First-principles data

compound; space group; system; theory; remark; result; lab value
ordered zincblende In₀.₅Ga₀.₅As; P4̄m2; Zr interstitial migration, doubly positive; DFT (r2SCAN); -; "ΔEm for migration in the (0 0 1) plane 1.07 eV; three-dimensional diffusion barrier (upper limit) 1.32 eV"; -
CaY₃; P6̄m2; -; r2SCAN+rVV10; the magnetic order is undecided; net spin moment 0.1 μ_B/atom; -
dibismuth trimolybdenum dodecaoxide (Bi₂Mo₃O₁₂); C2/c; -; DFT (r2SCAN); -; maximum polar-mode LO frequency ωLO 964 cm^-1; -
Cu₃(P₂O₇)₂; P2₁/c; -; DFT (r2SCAN); -; "second-order elastic constant C44 38.0 GPa; second-order elastic constant C55 47.2 GPa; second-order elastic constant C66 31.0 GPa; second-order elastic constant C15 9.2 GPa; second-order elastic constant C25 1.5 GPa; second-order elastic constant C35 16.6 GPa"; -
SiP2O7; P21/c; Bi substituting for Si, 1 in 4; MVS; -; "total magnetic moment per cell 1 μ_B; maximum site-projected spin moment 0.328 μ_B"; -
C₁₆H₁₈Br₂N₂Zn; P2₁/m; -; hybrid DFT (HSE06); -; "calculated direct gap Eg^dir 2.70 eV; calculated fundamental gap including spin–orbit effects 2.66 eV"; -
L12 YbIn₃; -; -; optB86b-vdW; -; mean atomic volume 24 Å³ per atom; volume 24.60 Å³/atom (diffraction)
IrSi₃As₂; P1; at 600 K; DFT (r2SCAN); -; "lattice thermal conductivity 8.1 W/(m K); κL (isotopically pure) 8.2 W/(m K); lattice thermal conductivity κL for 100 nm grains 4.6 W/(m K); thermal diffusivity α (lattice only) 3.7 mm²/s; CV per unit volume 2.20 MJ/(m³ K); heat-capacity-weighted mean anharmonic linewidth relative to frequency (%) 0.98"; -